Crystal	Space group	Case	measured	Theory	Remark	Result
orthorhombic V2O5	Cmcm	F_O, site 8f at 0 0.04 0.12	-	r2SCAN+rVV10 with HSE06 band edges	-	zero phonon line (hole capture at charge 0) 2.61 eV; relaxation energy (hole capture at charge 0) 0.44 eV; mean phonon energy (hole capture at charge 0) 86 meV; emission peak if radiative (hole capture at charge 0) 2.17 eV
K2AlTlI6	R3	-	-	DFT-PBEsol	-	lowest optical phonon at the zone centre (negative if imaginary) 26.71 cm⁻¹; mean electronic relative permittivity 4.513; long-wavelength refractive index (mean over directions) 2.124
monoclinic PdCa4N	C2/c	-	-	DFT-r2SCAN	-	reflectance (450 nm) 26 %; reflectance (550 nm) 35 %; reflectance (633 nm) 41 %; reflectance (650 nm) 44 %
amorphous Si70Al30 oxynitride with 31% N	-	-	-	r2SCAN+rVV10	a learned potential made the glass; this method failed its lab check; its conductivities tend to be low	Allen-Feldman thermal conductivity (600 K) 1.44 W/(m K)
Sc2Pd2Au	P4/mbm	-	-	DFT-r2SCAN	-	field gradient Vzz (Sc) 2.34 ×10²¹ V/m²; field gradient's asymmetry (Sc) 0.11; quadrupole coupling size (Sc) 12.5 MHz; highest NQR line (Sc) 2.67 MHz; field gradient Vzz (Pd) 10.7 ×10²¹ V/m²; field gradient's asymmetry (Pd) 0.55
orthorhombic Al3GaP3N	Pmm2	-	-	WC	-	hole mass (harmonic mean over directions) 0.313 m_e
orthorhombic C2H10BGa	P212121	-	volume 10.05 Å³/atom (220 K, diffraction)	r2SCAN+rVV10	-	volume 8.9 Å³ per atom
MgIrCuSn	F-43m	-	-	DFT-r2SCAN	-	mean Bader basin volume (Mg) 5.3 Å³; mean Bader basin volume (Ir) 25.7 Å³; mean Bader basin volume (Cu) 14.6 Å³; mean Bader basin volume (Sn) 17.8 Å³
trigonal Cu2Y16P8S7	P-3m1	-	-	DFT-r2SCAN	-	shear modulus 54 GPa; Young's modulus 136 GPa
triclinic SmBO3	-	-	-	DFT-HSE06	4f levels left out	calculated band gap 6.97 eV
orthorhombic CuGeON (110) surface	Pmc21	-	-	DFT-r2SCAN	-	surface energy 1.42 J/m²
orthorhombic ordered Mn2Ga0.5Al0.5 (100) surface	Cmmm	7.8 Å film	-	HISS	-	net moment 2.51 μB per atom
BiAuIn4Se8	R3m	-	-	r2SCAN+rVV10	-	bulk over shear modulus 4.59; longitudinal sound speed 3.51 km/s; transverse sound speed 1.44 km/s; mean sound speed 1.63 km/s; Debye temperature 162 K; minimum lattice thermal conductivity 0.40 W/(m K)
tetragonal RuZr2Ta2	I4/mmm	-	-	MACE-MPA-0 (machine-learned potential)	-	energy of formation -0.13 eV per atom
ZnO	-	diffusion of oxygen-site fluorine via oxygen vacancies, charge state +3	-	DFT-HSE06	The guest and the vacancy have formal charges of one sign, so they may repel, and be kept together only by the definition; The lowest form's or the saddle's largest moves, in the smaller cell and then in HSE06, add up to over 0.8 Å, so HSE06's value is less sure	migration barrier (within the (0 0 1) plane) 1.38 eV; top of the highest hop in which the guest moves 0.97 eV
hexagonal AlRuZr6C4	P-6m2	-	-	DFT-r2SCAN	-	volume 15.4 Å³ per atom
tetragonal HgMgSi2As4	I-4	-	-	AMSET without the carriers' screening of phonons (r2SCAN's bands fitted to HSE06's, with spin-orbit coupling)	-	mobility of holes at 300 K by AMSET 118 cm²/(V s); peak power factor with holes at 300 K by AMSET 15.4 μW/(cm K²); Seebeck coefficient with 10¹⁹ holes per cm³ at 300 K by AMSET 242 μV/K; peak figure of merit with holes at 300 K for an assumed lattice 0.24; mobility of holes at 300 K by AMSET along the second-best axis 95 cm²/(V s); rate at which polar phonons scatter holes in the pure crystal at 300 K 31.5 per ps
tetragonal WIrO4	I41md	-	-	MACE-MPA-0 (machine-learned potential)	-	elastic constant C44 95.80 GPa; Poisson's ratio (Hill average) 0.356; longitudinal speed of sound in a polycrystal 5.636 km/s; transverse speed of sound in a polycrystal 2.663 km/s; elastic Debye temperature 393.6 K
orthorhombic MoTaAs2	Imm2	-	-	SCAN+rVV10	-	calculated band gap 0.00 eV
Cu2TeS	R3m	-	-	DFT-HSE06	-	calculated band gap 0.00 eV
monoclinic WTi2O6	C2/m	-	-	r2SCAN+U	-	elastic constant (C44) 124 GPa; elastic constant (C55) 166 GPa; elastic constant (C66) 120 GPa; elastic constant (C15) -10.8 GPa; elastic constant (C25) 24.9 GPa; elastic constant (C35) 17.9 GPa
Cd2Hf7O16	R-3	-	-	DFT-r2SCAN	-	density 9.42 g/cm³; energy above competing phases 48 meV/atom; cohesive energy 7.03 eV/atom
ScIn2Al	I-4m2	-	-	SevenNet-0 (machine-learned potential)	-	lowest optical phonon at the zone centre (negative if imaginary) 70.75 cm⁻¹
hexagonal AlSc2	P63/mmc	-	-	DFT-r2SCAN	metallic, and in good metals electrons carry most of the heat	bulk over shear modulus 1.45; longitudinal sound speed 6.82 km/s; transverse sound speed 4.09 km/s; mean sound speed 4.52 km/s; Debye temperature 486 K; minimum lattice thermal conductivity 1.1 W/(m K)
orthorhombic Ni9FeY2	Cmmm	-	-	DFT-r2SCAN	-	field gradient Vzz (Y) 6.85 ×10²¹ V/m²; field gradient's asymmetry (Y) 0.13; field gradient Vzz (Fe) 5.73 ×10²¹ V/m²; field gradient's asymmetry (Fe) 0.34
trigonal BaSi4O9	P321	v_O, site 6g at 0.11 0.79 0.33, in the growth that favours it most	-	r2SCAN with HSE06 band edges	-	formation energy with Fermi level at valence band top (charge +2) -5.43 eV; formation energy with Fermi level at valence band top (charge +1) -1.21 eV; formation energy with Fermi level at valence band top (charge 0) 1.57 eV; formation energy with Fermi level at valence band top (charge -1) 7.55 eV; formation energy with Fermi level at valence band top (charge -2) 13.91 eV
orthorhombic ordered Zr3Mo0.5W1.5	Amm2	-	-	DFT-r2SCAN	-	volume 19.8 Å³ per atom
hexagonal RuB	P63/mmc	-	-	DFT-r2SCAN	-	energy of formation -0.29 eV per atom
Ba3CoTa2O9	P-3m1	-	-	r2SCAN+U	-	mean electron mass 1.10 electron masses
monoclinic Ni2ErB2	C2/c	-	-	DFT-r2SCAN	-	mean Bader charge (Er) 1.69 e; mean Bader charge (Ni) -0.32 e; mean Bader charge (B) -0.53 e
AsP3	Cm	electrons	-	r2SCAN with spin–orbit coupling	The undoped crystal's own electrons and holes change the coefficient by 10 μV/K or more up to 10¹⁸ per cm³ at 300 K, up to 10²⁰ at 600 K and up to 10²⁰ at 900 K, and the second set's often at heavier doping and lower temperature too. Those values hang on the gap, and on giving electrons and holes the same relaxation time. r2SCAN usually makes a gap too narrow. HSE06 gives these bands a gap of 0.55 eV	highest power factor over relaxation time (300 K) 21 ×10¹⁰ W/(m K² s); highest power factor over relaxation time (600 K) 62 ×10¹⁰ W/(m K² s); highest power factor over relaxation time (900 K) 110 ×10¹⁰ W/(m K² s)
cubic AlAuPtTi	F-43m	-	-	DFT-r2SCAN	-	nearest neighbours (Pt–Al) 2.74 Å; nearest neighbours (Ti–Au) 2.74 Å